Calculated properties

Within an optimally tuned hybrid, 15R-silicon carbide (R3m) is found to have a theoretical band gap of 3.62 eV. When SiC (R3m) is measured, the band gap is 3.0 eV (15R, indirect).
Within HSE06, CsInCl3 (I4/m) is found to have a theoretical band gap of 2.98 eV. In experiments on it, the optical gap is 3.0 eV (charge-ordered distorted double perovskite, 300 K, optical absorbance).
NaSrPO4 (Pnma) was studied in r2SCAN, where its theoretical band gap equals 5.38 eV.
HfCrSi2C4 (P3m1) was studied in HSE06 (remark: doubtful), where its theoretical band gap equals 0.38 eV.
Within HSEsol, Ni4BC (P-3m1) (2 + 2 superlattice) is found to have a theoretical band gap of 0.00 eV.
Within r²SCAN+U, FeZrO2(O2) (Pc) is found to have a theoretical band gap of 2.05 eV.
Within HSE06, manganese gallate (I-4) is found to have a theoretical band gap of 2.98 eV.
Within HSE06, Mg5ZnSe3Te3 (P3m1) (+1.5% biaxial strain in the (11-20) plane) is found to have a theoretical band gap of 2.34 eV.
ScZr2Rh3 (P4/mmm) was studied in r2SCAN, where its theoretical band gap equals 0.00 eV.
Within HSE06, K2SeS5 (P1) is found to have a theoretical band gap of 2.15 eV.
Within r2SCAN, Gd2SnS5 (Pbam) is found to have a theoretical band gap of 0.41 eV.
Within HSE06, K2PuZrTe4 (P2/m) is found to have a theoretical band gap of 0.00 eV.
Within HSE06, C11H14ClN3O3S (P-1) is found to have a theoretical band gap of 2.70 eV.
Within HSE06, a random alloy of InxGa1−xSe (x = 0.625) (P63/mmc) is found to have a theoretical band gap of 1.40 eV.
half-Heusler LiCaP (F-43m) was studied in HSE06, where its theoretical band gap equals 2.58 eV.
La5Ge3 (P63/mcm) was studied in r2SCAN, where its theoretical band gap equals 0.00 eV. In experiments on La5Ge3 (P63/mcm), the band gap is 0 eV (metallic, no gap).
Within BEEF-vdW, TiTa3 (Fm-3m) is found to have a theoretical band gap of 0.00 eV.
Ni5Pd (Cmmm) was studied in HSE06, where its theoretical band gap equals 0.00 eV.
Within HSE06, a random alloy of LaLuxSc1−xO3 (x = 0.875) (Pnma) is found to have a theoretical band gap of 6.15 eV.
rubidium ozonide (P21/c) was studied in HSE06, where its theoretical band gap equals 3.27 eV.
Ca2CoNi3 (C2/m) (+3.6% uniaxial strain along [010]) was studied in HSE06, where its theoretical band gap equals 0.00 eV.
TaTiGeSi3 (C2) was studied in HISS, where its theoretical band gap equals 0.00 eV.
AgScS2 (P-3m1) was studied in G0W0 with spin-orbit coupling, where its theoretical band gap equals 2.05 eV.
Within HSE06, α-PbBiVO5 (7.5 GPa) is found to have a theoretical band gap of 3.65 eV.
Within r2SCAN, Sr7Ru6O21 (R3) is found to have a theoretical band gap of 0.00 eV.
Ag2HgGeTe2Se2 (P1) was studied in HSE06, where its theoretical band gap equals 0.39 eV.
Within HSE06+D3, CsMgGaTe3 (Cmcm) is found to have a theoretical band gap of 1.22 eV.
bismuth(III) arsenate (I41/a) was studied in HSE06, where its theoretical band gap equals 4.42 eV.
Cs3PaU2As6 (C2/m) was studied in HSE06, where its theoretical band gap equals 1.08 eV.
YbFe5P3 (Pnma) was studied in r2SCAN, where its theoretical band gap equals 0.00 eV.
Ti3Pt3PbSi2 (Imm2) (on the lattice of Ti3Pt3GeSi2) was studied in HSE06, where its theoretical band gap equals 1.60 eV.
Within HSE06, antimony sulfochloride (Pnma) is found to have a theoretical band gap of 2.32 eV.